Simulation summary

BeCl2 (P-3m1), sheet, 1 layer by MACE-MPA-0+D3(BJ) (machine-learned potential) -> cleavage energy E_cl 0.20 J m-2
CoC2N2S2 (C2/m), sheet, 2 layers by rVV10 -> cleavage energy E_cl 0.32 J m-2
Br3GeRb (Pna2_1) by r2SCAN meta-GGA -> clamped-ion permittivity ε_∞ computed with the r2SCAN functional 4.06
Ni2VSi (I4/mmm) by r2SCAN meta-GGA -> K_0 214 GPa
SCl3F (I-42m) by r2SCAN+D4 -> mass density 2.08 g cm⁻³
B2 GaRu, (110)-plane biaxial strain: +2% by DFT-LDA -> lowest optical phonon frequency at Γ (imaginary shown as negative) 190.4 cm-1
Cu15Li13Mg8Sb4 (P-3m1) by r2SCAN meta-GGA -> mass density 4.45 g cm⁻³, energy relative to the most stable decomposition products 34 meV per atom, cohesive energy (E_coh) 2.90 eV atom⁻¹, density of states at the Fermi level 0.24 per eV per atom
Hg2SnSe4 (Pmn21) by r2SCAN+rVV10 -> energy relative to the most stable decomposition products 26 meV per atom
L1₁-ordered CuPt, uniaxially strained by +4.5% along [0001] by DFT (PBEsol) -> lowest optical phonon frequency at Γ (imaginary shown as negative) 95.93 cm-1, phonon resistivity ρ_ph perpendicular to c at T = 300 K 3.307 μΩ·cm, e-ph resistivity at 300 K (I ∥ c) 4.614 μΩ·cm, electron-phonon coupling constant λ 0.168, electronic MFP λ_e (T = 300 K) 23.35 nm
ordered Cs0.5Rb0.5F (Fm-3m) by r2SCAN meta-GGA -> formation enthalpy -2.79 eV atom⁻¹
Br7Mn2Mo (P2/c) by r2SCAN+U+rVV10 -> maximum local magnetic moment 4.55 μ_B, magnetization 0.00 T, energy of the lowest non-ferromagnetic order relative to the ferromagnetic state -33 meV per magnetic atom
Gd3HgN (Pm-3m) by r2SCAN meta-GGA -> formation enthalpy -0.96 eV atom⁻¹
OTa (Pm-3m) by PET-OMAD-S (machine-learned potential) (remark: without LO-TO splitting) -> ω_max(Γ) 546 cm-1
B2Be5Ni (I4/mcm) by r2SCAN meta-GGA -> mass density 3.16 g cm⁻³, energy relative to the most stable decomposition products 254 meV per atom, cohesive energy (E_coh) 4.46 eV atom⁻¹, density of states at the Fermi level 0.25 per eV per atom
CrMoO3 (R-3) by r2SCAN+U -> mass density 6.02 g cm⁻³, energy relative to the most stable decomposition products 2 meV per atom
F3Lu (P-3m1), at p = 4 GPa by DFT (PBEsol) -> lowest optical phonon frequency at Γ (imaginary shown as negative) 143.7 cm-1, ⟨ε_∞⟩ 2.439, long-wavelength refractive index n_∞ averaged over polarisation directions 1.562, birefringence (n_e − n_o) 0.006 [lab value: F3Lu (Pnma) at ambient pressure: electronic permittivity = 2.367 (along b, 295 K, polarized infrared reflectance), refractive index = 1.525 (at 589 nm, only one index listed)]
Au2InSc (Fm-3m) by PET-OMAD-S (machine-learned potential) -> K_0 110 GPa
IRb6Se (Amm2) by r2SCAN meta-GGA -> volume per atom 60.0 Å3/atom
Nb6PbSn (Pm-3) by DFT (PBEsol) -> formation enthalpy -0.08 eV atom⁻¹
CuF6Ti (P-1) by r2SCAN+U -> formation enthalpy -2.95 eV atom⁻¹
cubic perovskite AgF3Ni, start: HSE06 by G0W0@HSE06 -> bandgap from single-shot GW on top of HSE06 5.01 eV, minimum spin-conserving direct band gap (HSE06+G0W0) 5.07 eV, energy separation between spin-up and spin-down conduction band minima from one-shot GW on HSE06 0.00 eV, valence band edge spin splitting (HSE06+G0W0) 0.00 eV
rock-salt ScAs (Fm-3m), +1.2% biaxial strain in the (001) plane by r2SCAN meta-GGA (remark: without LO-TO splitting) -> ω_max(Γ) 240 cm-1
BTa2 (I4/mcm) by r2SCAN meta-GGA -> √⟨v_F²⟩ 5.02 10⁵ m/s
zinc-blende AlAs (F-43m), at 1.5 GPa by revPBE -> hole effective mass m_h* harmonically averaged over directions 0.248 m0
C7Hf2N14Sr3 (C222_1) by r2SCAN meta-GGA -> magnetic moment 0.00 μB/atom
GaBP2 (P3m1) by DFT (PBEsol) -> calculated energy band gap 0.23 eV
AlBN2 (R3m) by PET-OMAD-S (machine-learned potential) -> volume per atom 8.2 Å3/atom
MoTaW2 (P4mm) by r2SCAN meta-GGA -> Θ_D (elastic) 362.5 K
Ti3Fe10Si7 (I4/mmm) by r2SCAN meta-GGA -> magnetic moment 0.00 μB/atom
Fe5Pt4Y (Cmmm), double counting: fixed, kelvin: 600 by PBEsol+DMFT at 600 K with a fixed double counting, paramagnetic -> paramagnetic DMFT band gap 0.0 eV, largest screened local moment along one axis from paramagnetic DMFT 2.6 μ_B, largest unscreened (instantaneous) local moment along one axis within DMFT 2.80 μ_B
ordered Mg0.5Zn0.5Br2 (C2/m) by PBEsol+D3(BJ) -> calculated direct gap E_g,dir 3.347 eV
LuRh2Zr (Fm-3m) by r2SCAN meta-GGA -> volume per atom 18.1 Å3/atom